[lab-measured] Ba3CaSb2O9 (C2/c, Z = 4, 298 K, diffraction): volume of the conventional unit cell = 925.2 Å³
[lab-measured] MnAlFe2 (Fm-3m, 16 atoms per cell, X-ray diffraction): volume of the conventional unit cell = 199.9 Å³
[lab-measured] Mn2ZnAs2 (P-3m1, Z = 1, diffraction): volume of the conventional unit cell = 95.63 Å³
[lab-measured] NdTiNO2 (alloy, Pnma, Z = 4, powder XRD): volume of the conventional unit cell = 239.1 Å³
[lab-measured] Fe2H4O2F5 (Imma, 52 atoms per cell, diffraction): volume of the conventional unit cell = 539.4 Å³
[lab-measured] Ho2O3 (Ia-3, Z = 16, diffraction): volume of the conventional unit cell = 1184 Å³
[lab-measured] CsAs (P-62m, 36 atoms per cell, diffraction): volume of the conventional unit cell = 1348 Å³
[lab-measured] CoSc (CsCl type, Pm-3m, 2 atoms per cell): volume of the conventional unit cell = 31.55 Å³
[lab-measured] PrB3H12 (Fm-3c, Z = 8, 298 K, diffraction): volume of the conventional unit cell = 1509 Å³
[lab-measured] LuPo (Fm-3m, 8 atoms per cell, X-ray diffraction): volume of the conventional unit cell = 233.6 Å³
[lab-measured] Nb3Al (Pm-3n, Z = 2, powder): volume of the conventional unit cell = 139.8 Å³
[lab-measured] K2UF6 (β1, P-62m, 9 atoms per cell): volume of the conventional unit cell = 140 Å³